We ran r²SCAN+rVV10 on chalcopyrite zinc tin nitride (I-42d) and found that its total magnetic moment per atom is 0.00 μ_B/atom.
Measurements on YCo9Si4 (I4/mcm) find a saturation moment per atom of 0.1143 μB (polycrystal, 2 K, magnetisation). When YCo9Si4 (I4/mcm) is calculated with r²SCAN, the total magnetic moment per atom is 0.72 μ_B/atom.
When Sr3TaF11 (Cmcm) is calculated with r²SCAN+rVV10, the total magnetic moment per atom is 0.00 μ_B/atom.
When MnGa4 (Im-3m) (+1% (001) biaxial strain) is calculated with HISS, the total magnetic moment per atom is 0.00 μ_B/atom.
We ran r²SCAN on Nb2MoCN2 (Amm2) and found that its total magnetic moment per atom is 0.00 μ_B/atom.
When Nb5Co4Ge (C2/m) is calculated with r²SCAN (remark: the magnetic order is undecided), the total magnetic moment per atom is 0.00 μ_B/atom.
We ran r²SCAN on Mn2Co3Si (Cmmm) and found that its total magnetic moment per atom is 1.52 μ_B/atom.
We ran r²SCAN on pyrochlore iridate Y2Ir2O7 (remark: the magnetic order is undecided) and found that its total magnetic moment per atom is 0.18 μ_B/atom.
We ran r²SCAN on MnCo5Zn2 (I4/mmm) and found that its total magnetic moment per atom is 1.37 μ_B/atom.
When Sr3SbBr3 (Pm-3m) is calculated with r²SCAN, the total magnetic moment per atom is 0.00 μ_B/atom.
We ran r²SCAN on Y2Co2Sn (C2/c) and found that its total magnetic moment per atom is 0.00 μ_B/atom.
When WCo3 (P4/mmm) is calculated with GGA-PBEsol, the total magnetic moment per atom is 0.88 μ_B/atom.
We ran HSE on La7Al5Ti3O24 (R3) and found that its total magnetic moment per atom is 0.00 μ_B/atom.
When CaCu4O3 (Pmma) is calculated with r²SCAN (remark: the magnetic order is undecided), the total magnetic moment per atom is 0.00 μ_B/atom.
We ran HSE06+D3(BJ) on FeTaTeSe2 (Pm) (remark: not the ground state) and found that its total magnetic moment per atom is 0.59 μ_B/atom.
When Zr2CdZn2 (P4/mbm) is calculated with r²SCAN, the total magnetic moment per atom is 0.00 μ_B/atom.
When V4Rh5Pt4 (I4/m) is calculated with r²SCAN, the total magnetic moment per atom is 0.19 μ_B/atom.
We ran r²SCAN on Rb3Na2MgF9 (P-3m1) and found that its total magnetic moment per atom is 0.13 μ_B/atom.
We ran r²SCAN on Pr2InH2 (I4/mmm) (remark: 4f moments left out) and found that its total magnetic moment per atom is 0.00 μ_B/atom.
We ran WC on Mn4VFeAl2 (P4/mmm) (remark: doubtful) and found that its total magnetic moment per atom is 0.63 μ_B/atom.
As measured, MnGe (B20, P213) has a saturation moment per atom of 0.95 μB (in a saturating field, 5 K, approximate; field-induced technical saturation above about 13 T, helimagnet, magnetization curves). When manganese monogermanide (P6/mmm) (magnetic ordering: ferromagnetic) is calculated with AM05, the total magnetic moment per atom is 0.96 μ_B/atom.
When ZrCo4Ge6 (I-42m) is calculated with r²SCAN, the total magnetic moment per atom is 0.11 μ_B/atom.
When Zn2AlPN4 (Pmn21) is calculated with r²SCAN+rVV10, the total magnetic moment per atom is 0.00 μ_B/atom.
When CaAg3Ni4O12 (Im-3) is calculated with r²SCAN+U, the total magnetic moment per atom is 0.15 μ_B/atom.